Simulation summary

Formula, Space group, measured, Method, Remark, Result
TaSbO4, Pc, "TaSbO4 (phase not stated): band gap 3.7 eV (powder); TaSbO4 (Pna21): band gap 3.7 eV (powder, diffuse reflectance)", DFT-HSE06, -, calculated minimum direct energy gap 3.71 eV; calculated Eg^SOC 3.47 eV; calculated minimum vertical band gap in the presence of SOC 3.66 eV
CuSbS, "Pnma, orthorhombic", -, DFT-HSE06, -, calculated minimum direct energy gap 0.65 eV; calculated Eg^SOC 0.53 eV
ErAgTe2, "P-42_1m, tetragonal", -, DFT-HSE06, 4f levels left out, calculated minimum direct energy gap 1.48 eV; calculated Eg^SOC 1.37 eV
GeNF, "Cmc2_1, orthorhombic", -, DFT-HSE06, -, calculated minimum direct energy gap 4.61 eV; calculated Eg^SOC 4.48 eV
MgHg4Te5, P3m1, -, DFT-HSE06, -, calculated minimum direct energy gap 0.29 eV; calculated Eg^SOC 0.00 eV
K3RhO3, "P-1, triclinic", -, DFT-HSE06, -, calculated minimum direct energy gap 2.63 eV; calculated Eg^SOC 2.59 eV
CaLu2O4, "P2/m, monoclinic", "CaLu2O4 (CaFe2O4 type, Pnma): density 8.09 g/cm³ (single crystal, X-ray diffraction)", DFT-HSE06, -, calculated minimum direct energy gap 4.61 eV; calculated Eg^SOC 4.57 eV; crystal density 7.13 g/cc; E_hull (compound itself excluded from the hull) 173 meV atom⁻¹
CuSe6Br2, "P-1, triclinic", -, r2SCAN+rVV10, -, calculated minimum direct energy gap 0.54 eV
SrGe3Se4, "R3m, rhombohedral", -, B3LYP, -, calculated minimum direct energy gap 2.25 eV; calculated Eg^SOC 2.20 eV; crystal density 4.22 g/cc; E_hull (compound itself excluded from the hull) 29 meV atom⁻¹
Sr3Sn2O7, "Cmcm, orthorhombic", -, DFT-HSE06, -, calculated minimum direct energy gap 4.26 eV; calculated Eg^SOC 4.14 eV; crystal density 5.99 g/cc; E_hull (compound itself excluded from the hull) 2 meV atom⁻¹
OsBrCl6, "C2/c, monoclinic", -, DFT-HSE06, -, calculated minimum direct energy gap 1.79 eV
ordered K0.25Na0.75Cl, "Cmmm, orthorhombic", -, DFT-HSE06, -, calculated minimum direct energy gap 6.44 eV; calculated Eg^SOC 6.40 eV
AsTeSe, "C2/m, monoclinic", -, r2SCAN+rVV10, -, calculated minimum direct energy gap 0.33 eV; calculated Eg^SOC 0.15 eV
ordered In0.5Ga0.5F2, "C2/c, monoclinic", -, DFT-r2SCAN, -, calculated minimum direct energy gap 2.32 eV
Rb2CaNpTe4, "P2/m, monoclinic", -, DFT-HSE06, -, calculated minimum direct energy gap 1.46 eV
C3H10BaNO9P3, "P-1, triclinic", -, DFT-HSE06, -, calculated minimum direct energy gap 7.68 eV; calculated Eg^SOC 7.67 eV
Ag2MgO4, "I4_1/a, tetragonal", -, DFT-HSE06, -, calculated minimum direct energy gap 2.38 eV; calculated Eg^SOC 2.36 eV
GdBrCl2, "C2/m, monoclinic", -, DFT-HSE06, -, calculated minimum direct energy gap 5.54 eV
TaCl4, C2/m, -, BLYP, -, calculated minimum direct energy gap 1.29 eV
NaAuSe2, "P2_1/c, monoclinic", -, DFT-HSE06, -, calculated minimum direct energy gap 1.73 eV; calculated Eg^SOC 1.57 eV; calculated minimum vertical band gap in the presence of SOC 1.72 eV
KCr3O5, C2/m, -, r2SCAN+U, -, calculated minimum direct energy gap 2.70 eV
chalcopyrite CuAlSe2, I-42d, "band gap 2.7 eV (chalcopyrite, direct), density 4.7 g/cm³ (chalcopyrite)", DFT-HSE06, -, calculated minimum direct energy gap 2.28 eV; crystal density 4.70 g/cc; E_hull (compound itself excluded from the hull) -77 meV atom⁻¹
Magnéli phase V5O9, -, band gap 0.2 eV, r2SCANh, -, calculated minimum direct energy gap 0.96 eV
CdPaF6, "Fm-3m, cubic", -, DFT-r2SCAN, -, calculated minimum direct energy gap 1.39 eV; calculated Eg^SOC 1.19 eV
CsCu2SnCl8, "P-1, triclinic", -, DFT-HSE06, -, calculated minimum direct energy gap 0.96 eV; calculated Eg^SOC 0.91 eV
Y2SiO5, P21/c, Y2SiO5 (C2/c): optical gap 6.69 eV (8 K), DFT-HSE06, -, calculated minimum direct energy gap 6.70 eV; calculated Eg^SOC 6.52 eV
KNaRuBr6, "P312, trigonal", -, DFT-HSE06, -, calculated minimum direct energy gap 1.60 eV
mercury(II) telluride, "F-43m, cubic", "band gap 0 eV (a semimetal, at an unstated temperature)", PBE0, -, calculated minimum direct energy gap 0.41 eV
silver indium tungsten oxide, "C2/c, monoclinic", "AgInW2O8 (phase not stated): band gap 3.12 eV; AgInW2O8 (P2/c): band gap 3.12 eV (nanostructure, UV-vis diffuse reflectance)", DFT-HSE06, -, calculated minimum direct energy gap 3.37 eV; calculated Eg^SOC 3.24 eV; calculated minimum vertical band gap in the presence of SOC 3.31 eV
BeHgGe2As4, I-4, -, DFT-HSE06, -, calculated minimum direct energy gap 0.82 eV; calculated Eg^SOC 0.68 eV
gurimite (barium orthovanadate), -, "optical gap 3.57 eV (powder, diffuse reflectance edge)", DFT-HSE06, -, calculated minimum direct energy gap 5.55 eV; calculated Eg^SOC 5.37 eV
TlH2Cl3, "C2/c, monoclinic", -, DFT-HSE06, -, calculated minimum direct energy gap 5.65 eV; calculated Eg^SOC 5.05 eV; calculated minimum vertical band gap in the presence of SOC 5.24 eV